## NpGeBr6 [C2/m]
r2SCAN+rVV10 results
hull distance: 83 meV atom⁻¹
cohesive energy E_c: 3.44 eV per atom
mass density: 5.03 g cm⁻³
formation enthalpy with spin-orbit coupling: -1.203 eV per atom

## orthorhombic K2MnO4 [Pnma]
r2SCAN+U results
hull distance: 0.0 meV atom⁻¹
mass density: 2.86 g cm⁻³
lab value: density = 2.8 g/cm³ (296 K)

## hexagonal O4Rb6Zn [P63mc]
DFT-r2SCAN results
hull distance: 23 meV atom⁻¹
cohesive energy E_c: 2.81 eV per atom
mass density: 4.57 g cm⁻³

## Li4CuOsO6 [C2]
r2SCAN+U results
hull distance: 28 meV atom⁻¹
mass density: 5.78 g cm⁻³
formation enthalpy with spin-orbit coupling: -1.702 eV per atom

## orthorhombic Ba4Ge2MgN6 [Fddd]
DFT-r2SCAN results
hull distance: 0.0 meV atom⁻¹
cohesive energy E_c: 4.32 eV per atom
mass density: 5.54 g cm⁻³

## stannite Cu2GeHgS4 [I-42m]
DFT-r2SCAN results
hull distance: 0.0 meV atom⁻¹
cohesive energy E_c: 3.37 eV per atom
mass density: 5.52 g cm⁻³
formation enthalpy with spin-orbit coupling: -0.381 eV per atom
lab value: density = 5.5339 g/cm³ (low-temperature tetragonal, calculated from X-ray cell)

## Tl4ZrS4 [P-1]
r2SCAN+rVV10 results
hull distance: 0.0 meV atom⁻¹
cohesive energy E_c: 4.03 eV per atom
mass density: 7.27 g cm⁻³
formation enthalpy with spin-orbit coupling: -0.892 eV per atom

## triclinic NaFe2(SO3)2(OH)·H2O [P-1]
r2SCAN+U+rVV10 results
remark: One compound that might be among its lowest competing phases, Fe7S8 (from the Materials Project, space group P3_121, with 45 atoms in its primitive cell), went uncalculated, so the energy above the hull may be too low
hull distance: 73 meV atom⁻¹

## monoclinic Ba6Bi2NP [P21/c]
r2SCAN+rVV10 results
hull distance: 60 meV atom⁻¹
cohesive energy E_c: 3.77 eV per atom
mass density: 5.59 g cm⁻³
formation enthalpy with spin-orbit coupling: -1.087 eV per atom

## Rb2EuCuCl6 [I4/mmm]
r2SCAN+rVV10 results
hull distance: 15 meV atom⁻¹
cohesive energy E_c: 3.66 eV per atom
mass density: 3.60 g cm⁻³

## triclinic Gd2MoO12Se3 [P-1]
DFT-r2SCAN results
hull distance: 0.0 meV atom⁻¹
cohesive energy E_c: 5.11 eV per atom
mass density: 5.73 g cm⁻³

## orthorhombic AsRb3Se4 [Pnma]
r2SCAN+rVV10 results
hull distance: 0.0 meV atom⁻¹
cohesive energy E_c: 3.03 eV per atom
mass density: 3.97 g cm⁻³

## monoclinic AgBaS4Ta [P21/m]
r2SCAN+rVV10 results
hull distance: 68 meV atom⁻¹
cohesive energy E_c: 5.00 eV per atom
mass density: 5.14 g cm⁻³
formation enthalpy with spin-orbit coupling: -1.276 eV per atom

## tetragonal Na5O16TbW4 [I41/a]
DFT-r2SCAN results
remark: 4f levels left out
hull distance: 0.0 meV atom⁻¹
mass density: 5.69 g cm⁻³
formation enthalpy with spin-orbit coupling: -2.515 eV per atom

## C13H18N4O2 [P-1]
r2SCAN+rVV10 results
hull distance: 189 meV atom⁻¹
cohesive energy E_c: 4.68 eV per atom
mass density: 1.40 g cm⁻³

## cubic BiCs2F6Tl [Fm-3m]
DFT-r2SCAN results
hull distance: 26 meV atom⁻¹
cohesive energy E_c: 3.70 eV per atom
mass density: 5.61 g cm⁻³
formation enthalpy with spin-orbit coupling: -2.528 eV per atom

## orthorhombic Cl7KNa2Sn2 [Imm2]
r2SCAN+rVV10 results
hull distance: 70 meV atom⁻¹
cohesive energy E_c: 3.26 eV per atom
mass density: 2.69 g cm⁻³
formation enthalpy with spin-orbit coupling: -1.650 eV per atom

## NaEuP2O7 [P21/c]
DFT-r2SCAN results
hull distance: 0.0 meV atom⁻¹
cohesive energy E_c: 5.44 eV per atom
mass density: 4.18 g cm⁻³

## monoclinic AcCsO3Zn [P21/m]
DFT-r2SCAN results
hull distance: 51 meV atom⁻¹
cohesive energy E_c: 4.69 eV per atom
mass density: 5.93 g cm⁻³
formation enthalpy with spin-orbit coupling: -2.320 eV per atom

## hexagonal AuS2V [P63/mmc]
DFT-r2SCAN results
hull distance: 0.0 meV atom⁻¹
cohesive energy E_c: 4.34 eV per atom
mass density: 7.55 g cm⁻³
formation enthalpy with spin-orbit coupling: -0.828 eV per atom

## tetragonal Cl8CuLi6 [I4/mmm]
r2SCAN+U results
hull distance: 10 meV atom⁻¹
mass density: 2.42 g cm⁻³

## orthorhombic CaCsF6Pd [Imma]
DFT-r2SCAN results
hull distance: 53 meV atom⁻¹
cohesive energy E_c: 4.13 eV per atom
mass density: 4.21 g cm⁻³

## tetragonal PPdRbSe4 [I4/mcm]
r2SCAN+rVV10 results
hull distance: 15 meV atom⁻¹
cohesive energy E_c: 3.38 eV per atom
mass density: 4.00 g cm⁻³

## NaMgGa(SO4)3 [R3c]
DFT-r2SCAN results
hull distance: 2 meV atom⁻¹
cohesive energy E_c: 4.56 eV per atom
mass density: 2.99 g cm⁻³

## monoclinic Br6K2Sn [P21/c]
r2SCAN+rVV10 results
hull distance: 0.0 meV atom⁻¹
cohesive energy E_c: 2.94 eV per atom
mass density: 3.90 g cm⁻³
formation enthalpy with spin-orbit coupling: -1.359 eV per atom
lab value: formation enthalpy = -1214 kJ/mol (at 298 K, by solution calorimetry); Br6K2Sn (phase not stated): density = 3.78 g/cm³

## K2WBr4Cl2 [C2/m]
r2SCAN+U+rVV10 results
hull distance: 1 meV atom⁻¹
mass density: 4.13 g cm⁻³

## monoclinic Cl2FKSn [P21/m]
r2SCAN+rVV10 results
hull distance: 0.0 meV atom⁻¹
cohesive energy E_c: 3.62 eV per atom
mass density: 3.41 g cm⁻³
formation enthalpy with spin-orbit coupling: -2.037 eV per atom

## tetragonal Br5CdK2Rb [I4/mcm]
r2SCAN+rVV10 results
hull distance: 32 meV atom⁻¹
cohesive energy E_c: 2.93 eV per atom
mass density: 3.78 g cm⁻³

## monoclinic NaRbTe5 [Cm]
r2SCAN+rVV10 results
hull distance: 56 meV atom⁻¹
cohesive energy E_c: 2.60 eV per atom
mass density: 4.86 g cm⁻³
formation enthalpy with spin-orbit coupling: -0.526 eV per atom

## rhombohedral Gd3O6Sc [R-3]
DFT-r2SCAN results
hull distance: 0.0 meV atom⁻¹
cohesive energy E_c: 7.08 eV per atom
mass density: 6.93 g cm⁻³

## cubic Br6KLuRb2 [Fm-3m]
r2SCAN+rVV10 results
hull distance: 58 meV atom⁻¹
cohesive energy E_c: 3.61 eV per atom
mass density: 3.79 g cm⁻³

## monoclinic Cl6In5Li [C2/m]
r2SCAN+rVV10 results
hull distance: 52 meV atom⁻¹
cohesive energy E_c: 3.04 eV per atom
mass density: 4.13 g cm⁻³